First-principles data

| formula | symmetry | case | theory | remark | highest Γ-point phonon frequency [cm-1] | experimental value |
|---|---|---|---|---|---|---|
| monoclinic In1 O4 Rb2 Tl1 | #10 | (010)-plane biaxial strain: +2%, cell clamped out of plane | r²SCAN+D3(BJ)-ATM | without LO-TO splitting | 452 | - |
| SrBiBS4 | C2/m | -1.2% biaxial strain in the (100) plane | PBEsol | without LO-TO splitting | 904 | - |
| In4P3As | P3m1 | +0.8% uniaxial strain along [0001] | HSE06 | without LO-TO splitting | 334 | - |
| Ta₄AlC₃ MAX phase | - | - | HSE06 | without LO-TO splitting | 732 | highest zone-centre phonon = 685 cm⁻¹ (α, highest Raman-active mode, E1g, Raman spectroscopy) |
| orthorhombic Ir1 Mn1 Ni1 V1 | #47 | under uniaxial strain of +1% in the [100] direction | MACE-MPA-0 (machine-learned potential) | without LO-TO splitting | 253 | - |
| cubic Cu1 Pd7 | #225 | - | GFN1-xTB (tight binding) | without LO-TO splitting | 201 | - |
| kesterite-type Cu₂ZnSnSe₄ | - | - | r²SCAN | without LO-TO splitting | 225 | highest zone-centre phonon = 236 cm⁻¹ (powder, Raman) |
| orthorhombic Ga1 Hf2 In3 Pd6 | #65 | - | PBEsol | without LO-TO splitting | 178 | - |
| cubic Ag1 Au1 Sn1 | #216 | - | PBEsol | without LO-TO splitting | 141 | - |
| NaBrF2 | P63/mmc | - | LDA | without LO-TO splitting | 541 | - |
| monoclinic Br1 Cl1 H2 K4 | #10 | external pressure of 2 GPa | r²SCAN+D3(BJ) | without LO-TO splitting | 730 | - |
| orthorhombic Hg2 In1 K1 Se4 | #23 | - | PBEsol | without LO-TO splitting | 238 | - |
| cubic Hg1 O2 | #205 | - | HSE06 | without LO-TO splitting | 921 | - |
| tetragonal C1 Ga2 La1 Mo2 | #123 | - | HSE06 | without LO-TO splitting | 606 | - |
| 3R-InSe | - | - | LDA | without LO-TO splitting | 227 | highest zone-centre phonon = 227 cm⁻¹ (gamma (layered), Raman) |
| tetragonal Ag1 Al1 Ge1 Se4 | #82 | - | PET-OMAD-S (machine-learned potential) | without LO-TO splitting | 355 | - |
| trigonal Pb3 Se5 Te1 Zn3 | #156 | - | SevenNet-l3i5 (machine-learned potential) | without LO-TO splitting | 184 | - |
| tetragonal Mg4 Sn1 Te5 | #139 | - | MACE-MPA-0 (machine-learned potential) | without LO-TO splitting | 181 | - |
| monoclinic Mg6 Nb1 Pb3 Zr2 | #12 | - | MACE-MPA-0 (machine-learned potential) | without LO-TO splitting | 255 | - |
| monoclinic Bi3 F1 O14 Se5 | #4 | - | r²SCAN | without LO-TO splitting | 863 | - |
| tetragonal Ba4 Cd1 Mg1 | #123 | - | HSE06 | without LO-TO splitting | 156 | - |
| tetragonal Gd5 In1 | #123 | - | PBEsol | without LO-TO splitting | 121 | - |
| Zr4AgGa | I422 | - | HSE06 | without LO-TO splitting | 271 | - |
| trigonal Li2 Rb1 Sb2 Sc1 | #164 | - | PBEsol | without LO-TO splitting | 422 | - |